{"compound": "Lu2HgO4", "space_group": "P-3m1", "method": "r2SCAN", "mean atomic volume [Å3/atom]": 15.0}
{"compound": "Rb3CePu2O9", "space_group": "Cm", "method": "r2SCAN", "me* [mₑ]": 15.00}
{"compound": "Sr2GaSn", "space_group": "Amm2", "method": "r2SCAN+D3(BJ)", "remark": "doubtful: it includes the strain energy of another functional's geometry", "formation energy per atom [eV atom⁻¹]": -0.70}
{"compound": "V2FeNi", "space_group": "P4/mmm", "method": "r2SCAN", "mean Bader effective charge QB of V [e]": 0.89, "mean Bader effective charge QB of Fe [e]": -0.79, "mean Bader effective charge QB of Ni [e]": -1.00}
{"compound": "LaCu9Zn2", "space_group": "I4_1/amd", "method": "r2SCAN", "R at λ = 450 nm [%]": 54, "R at λ = 550 nm [%]": 59, "R at λ = 633 nm [%]": 76, "R at λ = 650 nm [%]": 78}
{"compound": "ThPb3", "space_group": "Pm-3m", "system": "neutral Pb-site vacancy (V_Pb), at the Pb-rich extreme", "method": "r2SCAN", "formation energy [eV]": 0.51}
{"compound": "Rb2VCl3F", "space_group": "Immm", "method": "HSE06", "remark": "not the ground state", "mean atomic volume [Å3/atom]": 25.7}
{"compound": "SrZn2WN4", "space_group": "I-42m", "system": "for T = 300 K", "method": "r2SCAN", "grain-interior phonon thermal conductivity parallel to a at 100 nm grain size [W/(m·K)]": 5.3, "lattice thermal conductivity κL of an individual 100 nm crystallite along the b axis [W/(m·K)]": 5.3, "lattice thermal conductivity along the c axis within a single 100 nm grain [W/(m·K)]": 3.4}
{"compound": "ZrCuSiAs-type LaZnAsO", "system": "N replacing O (N_O)", "method": "r2SCAN with HSE06 band edges", "acceptor ionization energy (0/-) [eV]": 0.01, "(0/-) thermodynamic transition level below the conduction band edge [eV]": 1.29}
{"compound": "Rb2CoMnBr6", "space_group": "P-1", "method": "r2SCAN+U+rVV10", "electron effective mass along a direction 3° from [001] [mₑ]": 1.6, "electron effective mass at 25° from the normal to the bc plane [mₑ]": 1.6, "electron effective mass m* along a direction tilted 7° from the reciprocal axis b* [mₑ]": 1.7}
{"compound": "TaPd8Al2", "space_group": "Immm", "method": "r2SCAN", "R at λ = 450 nm [%]": 58, "R at λ = 550 nm [%]": 57, "R at λ = 633 nm [%]": 57, "R at λ = 650 nm [%]": 57}
{"compound": "non-crystalline Te-Si (21 at.% Si, balance Te)", "method": "r2SCAN+rVV10", "remark": "a learned potential made the glass", "density ρ [g/cc]": 4.901, "E-modulus [GPa]": 17.502, "average coordination number": 2.497, "mean bond length ⟨d⟩ [Å]": 2.633, "formation energy relative to the pure elements [eV atom⁻¹]": 0.047}
{"compound": "Zr2WO4(PO4)2", "space_group": "Pbcn", "method": "r2SCAN", "effective hole mass parallel to a [mₑ]": 9.4, "hole mass along the b-axis [mₑ]": 9.9, "mh* along c [mₑ]": 25}
{"compound": "Fr2LuInI6", "space_group": "Fm-3m", "method": "r2SCAN+rVV10", "energy above the convex hull [meV per atom]": 43, "density ρ [g/cc]": 5.21, "ΔEf with SOC [eV atom⁻¹]": -1.393}
{"compound": "Co5PdNi2", "space_group": "R3m", "method": "EAM (force field)", "bulk elastic modulus [GPa]": 174}
{"compound": "K2WO4", "space_group": "C2/m", "method": "r2SCAN", "formation energy per atom [eV atom⁻¹]": -2.37, "lab value": "formation enthalpy -1582 kJ/mol (298.15 K, assessed thermochemical value)"}
{"compound": "SrYb(OH)2Br2", "space_group": "P3m1", "method": "r2SCAN", "energy above the convex hull [meV per atom]": 69, "cohesive energy of the solid [eV atom⁻¹]": 4.24, "density ρ [g/cc]": 5.05, "ΔEf with SOC [eV atom⁻¹]": -2.126}
{"compound": "LaAu4Zn2Al", "space_group": "R-3m", "method": "r2SCAN", "density of states at the Fermi level with spin-orbit coupling [per eV per atom]": 0.34}
{"compound": "MgMn3AuSn", "space_group": "R3m", "method": "N12", "remark": "not the ground state; doubtful", "formation energy per atom [eV atom⁻¹]": 0.13}
{"compound": "Sc3Zr2", "space_group": "C2/m", "method": "r2SCAN", "Sc 3d PDOS at EF (states/eV/Sc atom)": 0.69, "Zr 4d PDOS at EF (states/eV/Zr atom)": 0.76}
{"compound": "CsSi(P2O7)F", "space_group": "P21", "method": "r2SCAN shifted to the HSE06 gap", "direct optical absorption onset E_onset at 1 μm⁻¹ [eV]": 8.49, "theoretical onset energy in excess of the band gap Eg [eV]": 1.21, "direct optical absorption onset E_onset at 10 μm⁻¹ [eV]": 9.36, "direct absorption coefficient at 589 nm [per μm]": 0.00, "ideal solar cell efficiency for a 0.5 μm thick absorber with direct absorption only [%]": 0.0}
{"compound": "Ag5Mn2F12", "space_group": "C2/m", "method": "r2SCAN+U", "electron effective mass along the b axis [mₑ]": 1.3, "effective mass mn* for electrons 4° away from the a axis [mₑ]": 16}
{"compound": "Rb2CaBe2Se4", "space_group": "C2/m", "method": "r2SCAN+rVV10", "mean Bader effective charge QB of Rb [e]": 0.79, "mean Bader effective charge QB of Ca [e]": 1.47, "mean Bader effective charge QB of Be [e]": 1.63, "mean Bader effective charge QB of Se [e]": -1.58}
{"compound": "Cu2AuGa", "space_group": "I-4m2", "method": "r2SCAN", "lightness (L*)": 85, "a* value": 5, "CIELAB b*": 11, "chroma C*": 12}